Computed values

Formula  Symmetry  System  observed  Functional  Remark  Volume [Å³/atom]
tetragonal AsLaPd  I4₁md  -  -  HSE06 hybrid DFT  -  23
VPd7  I4/mmm  +1% biaxial strain in the (110) plane  -  DFT (PBEsol)  -  14
monoclinic N₃Nb₂Ta₃V  Cm  -  -  MACE-MPA-0 (machine-learned potential)  -  13
monoclinic CsS₂Sb  P2₁/c  -  volume 32.64 Å³/atom (diffraction)  revPBE  -  49
tetragonal Fe₃Ni₁₂Pd  P4/mmm  -  -  DFT (PBEsol)  -  11
BaZnO2  Cmcm  +3% biaxial strain in the (010) plane  unstrained BaZnO2 (P3121): volume 17.00 Å³/atom (diffraction)  rigid-ion Morse (force field)  -  16
monoclinic Hg₃MgSeTe₃  Cm  -  -  AM05  -  33
monoclinic CoNaO₄Ta  P2₁/c  -  -  r2SCAN+U  -  11
triclinic Co₂Li₅Ni₃O₁₀  P1̄  -  -  r2SCAN+U  -  8
tetragonal HfInSc₂  P4/mmm  -  -  DFT (PBEsol)  -  22
triclinic BK₃O₁₃Sb₄  P1̄  -  volume 14.25 Å³/atom (diffraction)  r2SCAN meta-GGA  -  14
trigonal Cl₆CoLiRb₂  P3̄m1  -  -  PET-OMat-S (machine-learned potential)  -  26
Sc2MoC2Cl  P-3m1  -  -  r2SCAN meta-GGA  -  14
triclinic vanadium monoxide  P1̄  -  VO (Fm-3m): volume 8.57 Å³/atom (diffraction)  SCAN  -  11
tetragonal Cu₄MoPt₅  P4/mmm  -  -  MACE-MPA-0 (machine-learned potential)  -  14
rhombohedral La₁₂ScY₆  R3̄  -  -  r2SCAN meta-GGA  -  36
rhombohedral Cl₃H₄NPb  R3  -  -  SCAN+rVV10  -  19
triclinic Ga₄Li₂NaSbTe₆  P1  -  -  r2SCAN meta-GGA  -  31
monoclinic Cl₂PtS₂  C2/m  uniaxial [010] strain of +0.8%  -  rVV10  -  21
rhombohedral Hg₃Mg₂Te₇Zn₂  R3m  ε_biax = -0.75% in the (101̄0) plane  -  DFT (PBEsol)  -  32
Cu₀.₇₅Ag₂.₂₅AsS₄  Pmn2₁  randomly substituted solid solution  -  r2SCAN meta-GGA  -  21
tetragonal NbPt₂  I4/mmm  -  NbPt2 (Immm): volume 15.60 Å³/atom (diffraction)  GAM  -  17
tetragonal Ga₄ScTa₂  I4/mmm  -  -  r2SCAN meta-GGA  -  17
cubic Co₄MgY  F4̄3m  -  -  r2SCAN meta-GGA  -  14
CuSO4·5H2O  P-1  -  volume 8.55 Å³/atom (295 K, diffraction)  r2SCAN+rVV10  -  8
rhombohedral CTa₂Zn₂  R3̄m  -  -  r2SCAN+SOC  -  15
SrMg9Ga3  C2/m  -  -  r2SCAN meta-GGA  -  22
tetragonal CoNi₂Si₃  P4/mmm  -  -  MACE-MPA-0 (machine-learned potential)  doubtful: it relaxed to a cell whose proportions differ from the given one's by over 8%  11
cubic In₇Y  Fm3̄m  -  -  r2SCAN meta-GGA  -  26
Ge2SeTe  Cm  +1.5% biaxial strain in the (001) plane  -  DFT-LDA  -  24
tetragonal PtSn₃Y  I4mm  -  -  r2SCAN meta-GGA  -  25
cubic calcium indate  Fd3̄m  -  -  r2SCAN+U  -  14